DFT-r2SCAN run on tetragonal Ba1 Mg2 P2 in I4/mmm, tetragonal finished: D_calc = 3.41 g cm⁻³, formation energy ΔEcp relative to the most competing phases = 31 meV per atom, E_coh = 3.55 eV/atom
r²SCAN+rVV10 run on orthorhombic Ag2 K1 Nb1 S4 in Pma2, orthorhombic finished: D_calc = 3.50 g cm⁻³, formation energy ΔEcp relative to the most competing phases = 32 meV per atom, E_coh = 4.12 eV/atom
r²SCAN+rVV10 run on orthorhombic Au1 I2 K5 O2 in Pbam, orthorhombic finished: volume per atom = 27.1 Å^3/atom; vs experiment: volume 27.84 Å³/atom (diffraction)
DFT-r2SCAN run on rhombohedral In1 Li2 Mg2 in R3̄m, rhombohedral finished: ΔEf = -0.19 eV/atom
DFT-r2SCAN run on tetragonal Ge1 Na2 O4 Sr1 in I4̄2m, tetragonal finished: calculated energy gap = 4.09 eV
DFT-r2SCAN run on rhombohedral C4 N3 Re1 in R3̄c, rhombohedral finished: volume per atom = 10.0 Å^3/atom
DFT-PBE run on Cd3PI3 in Cmc21 finished: calculated Eg^dir = 1.41 eV
DFT-r2SCAN run on tetragonal Al2 Ir1 Rh1 in P4/mmm, tetragonal finished: mixing enthalpy with respect to Pm3̄m IrAl and Pm3̄m RhAl = -3.093 meV per atom
DFT-HSE06 run on monoclinic Br2 Cd1 O2 Pb2 in C2/m, monoclinic finished: calculated energy gap = 3.09 eV
DFT-PBEsol run on wurtzite SiC, +1% biaxial strain parallel to (101̄0), zero out-of-plane strain finished: ⟨dNN⟩ = 1.891 Å, minimum distance from Si to its nearest neighbors = 1.891 Å, longest center-to-vertex distance in the Si coordination polyhedron = 1.914 Å
DFT-r2SCAN run on rhombohedral Br1 K1 O3 in R3m, rhombohedral finished: hole effective mass (harmonic mean over directions) = 1.475 m_e
DFT (LDA) run on WO3 in Pm-3m, +0.8% uniaxial strain along [001] finished: ΔE vs. the undeformed cell = 1.535 meV per atom, axial stress under uniaxial loading (tensile positive) = 5.246 GPa
isotropic Eliashberg theory in r²SCAN run on cubic Ca1 H6 Na1 Pd1 in F4̄3m, cubic finished: r2SCAN superconducting transition temperature from isotropic Eliashberg theory = 6.2 K
DFT-PBEsol run on monoclinic Ni1 Pd1 Si2 in P2₁/m, monoclinic, (001)-oriented surface, 17.5 Å thick finished: surface energy γ = 1.92 J m-2
DFT-PBEsol run on rhombohedral ordered Ga₀.₅Al₀.₅N in R3m, rhombohedral, +1% uniaxial strain parallel to [11̄00] finished: arithmetic mean of the Voigt and Reuss shear moduli = 110.9 GPa, Hill Young's modulus EH = 278.8 GPa, ΔE vs. the undeformed cell = 0.944 meV per atom, axial stress under uniaxial loading (tensile positive) = 2.972 GPa, ν_VRH = 0.257
DFT-r2SCAN run on cubic Li2 Pb1 Pt1 in F4̄3m, cubic finished: D_calc = 10.27 g cm⁻³, formation energy ΔEcp relative to the most competing phases = -39 meV per atom, E_coh = 3.43 eV/atom, total DOS at the Fermi energy = 0.33 per eV per atom
DFT-r2SCAN run on hexagonal Cu1 Ni3 in P6̄m2, hexagonal finished: density of states within about 0.2 eV of the Fermi energy = 1.080 states/eV per atom, avg. Fermi velocity vF = 2.687 10⁵ m/s, spin polarisation near the Fermi level = -71.31 %, largest local spin magnetic moment μ_spin = 0.744 μ_B
DFT-PBEsol run on trigonal C1 Nb2 in P3̄m1, trigonal, under 12 GPa pressure finished: volume per atom = 13.2 Å^3/atom
revPBE+D3(BJ) run on rhombohedral N2 Si1 Zn1 in R3m, rhombohedral, biaxially strained by -1.5% in the (0001) plane finished: ΔE vs. the undeformed cell = 6.114 meV per atom, average in-plane normal stress (+ tensile, − compressive) = -6.119 GPa
DFT-HSE06 run on cubic Rh1 Sb1 Se1 in P2₁3, cubic finished: calculated energy gap = 1.19 eV
rev-vdW-DF2 run on tetragonal S3 W1 in P4/ncc, tetragonal, 2D slab, 3-layer slab finished: cleaving energy = 0.32 J m-2
DFT-r2SCAN run on tetragonal Mg2 Pd1 in I4/mmm, tetragonal finished: ΔEf = -0.51 eV/atom
PBEsol with the coupling to phonons run on orthorhombic La1 Re1 Si2 in Cmcm, orthorhombic finished: electronic specific heat coefficient γ = 6.48 mJ/(mol K²)
DFT-PBEsol run on cubic Fe1 Ti1 in Pm3̄m, cubic finished: density of states within about 0.2 eV of the Fermi energy = 0.305 states/eV per atom, avg. Fermi velocity vF = 4.604 10⁵ m/s, arithmetic mean of the Voigt and Reuss shear moduli = 101.0 GPa, Hill Young's modulus EH = 261.2 GPa, C11 = 414.9 GPa, C12 = 107.9 GPa; vs experiment: C11 310 GPa (B2 (CsCl type), ultrasonic resonance and velocity), C12 86 GPa (B2 (CsCl type), ultrasonic resonance and velocity)
rev-vdW-DF2 run on rocksalt ZrC in Fm3̄m, cubic finished: volume per atom = 12.9 Å^3/atom; vs experiment: volume 12.98 Å³/atom (298 K, diffraction)
DFT-r2SCAN run on WMo2 in P-3m1 finished: phonon-limited basal-plane resistivity at room temperature = 5.644 μΩ cm, c-axis electron-phonon resistivity at room temperature = 5.363 μΩ cm, electron-phonon mass enhancement parameter λ = 0.355, electron MFP at room temperature = 14.47 nm
DFT-PBEsol run on cubic La1 Pb3 in Pm3̄m, cubic finished: volume per atom = 29.1 Å^3/atom; vs experiment: volume 30.16 Å³/atom (diffraction)
r²SCAN+rVV10 run on triclinic Br3 Cl4 Mo1 O1 W1 in P1, triclinic finished: magnetic moment = 0.00 μ_B/atom
DFT-PBE run on Nb1 Se2, 2D slab, ε_biax = -0.75% in plane finished: ⟨dNN⟩ = 2.609 Å, thickness between the outermost atoms = 3.373 Å, minimum distance from Nb to its nearest neighbors = 2.609 Å, longest center-to-vertex distance in the Nb coordination polyhedron = 2.609 Å
DFT-r2SCAN run on ThFe3Co2 in P6/mmm finished: rms Fermi velocity = 3.42 10⁵ m/s, difference in squared plasma frequency (majority spin minus minority spin) = 3.1 eV²
r²SCAN run on niobium-doped WS₂ with a dopant concentration of 10^20.65 cm⁻³, annealed at 600 °C after growth at 600 °C, an anion share of 0.6 and a hydrogen partial pressure of 10^−3.5 bar (remark: hydrogen from H2 or its compound with the anion, whichever gives it the lower chemical potential) finished: common logarithm of the number of holes per cubic centimeter = 20.65, acceptor level EA = 0.110 eV, log10 of the solubility limit in cm⁻³ = 20.33, chemical potential excess over saturation = 0.172 eV
DFT-r2SCAN run on rhombohedral Fe2 Ir1 Ni1 Pt1 in R3m, rhombohedral finished: maximum magnetic moment on an individual atom = 3.23 μ_B, magnetisation μ0M = 1.51 T, magnitude of the spin polarisation P at the Fermi energy = 47 %, min(E_non-FM) − EFM = 70.4 meV per magnetic atom